| formula | space group | case | method | remark | volume per atom [Å3/atom] | experiment |
|---|---|---|---|---|---|---|
| Ta2Mn3O8 | I41/a | - | HSE06+D3 | D3 may have made this false | 11.7 | volume 11.81 Å³/atom (100 K, diffraction) |
| Ga6Er | P4/nbm | - | r²SCAN | - | 18.6 | - |
| Al3Cu3Ir2 | P-62m | - | PBEsol | - | 13.7 | - |
| Zn4MgSe2Te3 | R3m | -2% [1-100] uniaxial strain | HSE06 | - | 27.2 | - |